First-principles data

crystal; space group; case; functional; result; measured
Ni3P; P6_322; -; DFT (PBEsol); atomic volume 11.9 Å3/atom; Ni3P (I-4): volume 10.98 Å³/atom (diffraction)
Al3PAs2; P3m1; +2% biaxial strain in the (10-10) plane, other dimensions held; PET-OMat-S+D3(BJ) (machine-learned potential); "strain energy 9.866 meV/atom; direction-averaged in-plane stress σip (positive for tension) 3.461 GPa"; -
AuAg2Pd; P-6m2; -; DFT (PBEsol); intrinsic resistivity at 300 K 2.8 μΩ-cm; -
CsK4Bi2; R-3m; -; hybrid DFT (HSE06); computed band gap 0.23 eV; -
ε-ZrH2; I4/mmm; -; optB88-vdW; "density of states N(E) averaged over approximately EF ± 0.2 eV 0.223 states/eV per atom; average Fermi velocity 4.156 10⁵ m/s; orientationally averaged unscreened plasma frequency 3.551 eV; in-plane Drude plasma frequency 3.500 eV; bare c-axis plasma frequency ωp,c 3.651 eV; (ρλ)_avg over directions 19.76 10⁻¹⁶ Ω m²"; -
PbCdO2F2; Fdd2; -; DFT (r2SCAN); atomic volume 13.7 Å3/atom; -
Ca4CSI2; C2/m; -; DFT (PBE); "G_VRH 23.96 GPa; VRH-averaged elastic modulus E 59.02 GPa; Hill-averaged Poisson ratio 0.231; longitudinal sound velocity vl (polycrystalline) 4.416 km/s; transverse wave speed cT in a polycrystalline solid 2.610 km/s"; -
TaNbSi4; P4/mmm; -; DFT (PBEsol); intrinsic resistivity at 300 K 10.7 μΩ-cm; -
Li2Mn3F12; Cmm2; -; r²SCAN+U; "mass density 3.46 g cm⁻³; decomposition energy ΔEd (compound minus competing phases) 48 meV/atom"; -
HgSiO2; Fd-3m; -; hybrid DFT (HSE06); "computed Eg (direct) 2.24 eV; mass density 7.92 g cm⁻³; decomposition energy ΔEd (compound minus competing phases) 301 meV/atom"; -
Nb2ZrC3; P-3m1; on the lattice of Hf2ZrC3; DFT (LDA); density of states N(E) averaged over approximately EF ± 0.2 eV 0.327 states/eV per atom; -
Ta2NbSi; Pnma; -; DFT (PBE); atomic volume 17.1 Å3/atom; -
Mg2PoTe; Pna21; -; hybrid DFT (HSE06); computed Eg (direct) 2.58 eV; -
1T-PdTe2; -; -; r²SCAN+rVV10; "spectral bandwidth of optical hyperbolicity 0.00 eV; C* value in CIELAB colour space 3; CIELAB lightness 91; a* value -1; CIE 1976 colour parameter b* 3; lowest plasma energy ħω_p over all polarisations 5.29 eV"; -
Lu8Te; P-62m; -; DFT (PBE); atomic volume 28.7 Å3/atom; volume 28.74 Å³/atom (diffraction)
Tl2SiCl6; Fm-3m; -; DFT (r2SCAN); "mass density 4.67 g cm⁻³; decomposition energy ΔEd (compound minus competing phases) 49 meV/atom; cohesion energy 3.12 eV/atom"; -
TiNbC2; R-3m; (10-10) slab, 4.5 Å film; DFT (PBE); "average nearest-neighbour interatomic distance 2.029 angstrom; distance between the top and bottom atomic planes of the slab 3.421 angstrom; min. internuclear distance 1.999 angstrom"; -
ScCo; Pm-3m; -; DFT (r2SCAN); atomic volume 15.4 Å3/atom; volume 15.55 Å³/atom (diffraction)
Ba2PtRhN2; Pmmm; -; DFT (r2SCAN); "minimum over directions of the r2SCAN phonon-limited resistivity ρ at 300 K 3.66 μΩ-cm; ρ_max/ρ_min over crystal directions in r2SCAN 15.78; electrical resistivity due to phonon scattering at 77 K, calculated with Ziman's formula and the r2SCAN functional 0.78 μΩ-cm; temperature coefficient of the phonon-limited resistivity at 300 K in r2SCAN 0.445 % per K; electron transport lifetime τtr at 300 K (Drude model, r2SCAN) 39.5 fs; plasma energy ħω_p (r2SCAN) 4.59 eV"; -
CoNiBe2; Fm-3m; compare: elements; RPBE; "volume calculated with the RPBE functional 8.97 Å3/atom; RPBE formation energy -0.389 eV/atom"; -
L12 ScAl3; Pm-3m; -; DFT (PBEsol); "density of states N(E) averaged over approximately EF ± 0.2 eV 0.316 states/eV per atom; G_VRH 73.42 GPa; VRH-averaged elastic modulus E 173.9 GPa; C11 185.2 GPa; C12 45.15 GPa; C44 75.76 GPa"; shear modulus 68 GPa, Young's modulus 166 GPa (L1_2, 298 K)
Lu2Y2ThIn3; Cmcm; -; DFT (r2SCAN); atomic volume 28.6 Å3/atom; -
Ag2V2F15; P-1; -; r²SCAN+U; mass density 3.07 g cm⁻³; -
rock-salt PbSe; Fm-3m; -; DFT (r2SCAN); "G_VRH 29.78 GPa; VRH-averaged elastic modulus E 75.34 GPa; C11 131.1 GPa; C12 14.54 GPa; C44 18.33 GPa; Hill-averaged Poisson ratio 0.265"; shear modulus 26.2 GPa (isotropic average of measured elastic constants), Young's modulus 65.2 GPa (rock salt, ultrasonic sound velocity), C11 123.7 GPa (300 K), C12 19 GPa (300 K), C44 15.91 GPa (298 K), Poisson's ratio 0.27 (polycrystal)
Be4WN4; P6_3/mmc; -; DFT (r2SCAN); ΔEf -0.89 eV/atom; -
cohenite (Fe3C); -; -; DFT (r2SCAN); "site magnetic moment (max.) 2.45 Bohr magnetons; μ0M 2.12 T; unsigned degree of spin polarisation at EF 46 %; energy of the lowest non-ferromagnetic order relative to the ferromagnetic state 130 meV per magnetic atom"; saturation magnetisation 1.24 T (293 K)
Hf2CS MAX phase; P63/mmc; -; r²SCAN+rVV10; magnetic moment per atom 0.00 μB per atom; -
KHBr2; I4/mcm; -; r²SCAN+rVV10; atomic volume 26.5 Å3/atom; -
B2 LuMg; -; -; PET-OMAD-S (machine-learned potential); "G_VRH 23.55 GPa; VRH-averaged elastic modulus E 60.58 GPa; C11 57.97 GPa; C12 41.87 GPa; C44 46.49 GPa; Hill-averaged Poisson ratio 0.286"; -
CaAs; P-62m; -; DFT (r2SCAN); ΔEf -1.29 eV/atom; -
Li2HfO3; Immm; -; hybrid DFT (HSE06); computed Eg (direct) 5.74 eV; -
Sr2H3; P6_3/mmc; -; DFT (r2SCAN); atomic volume 17.0 Å3/atom; -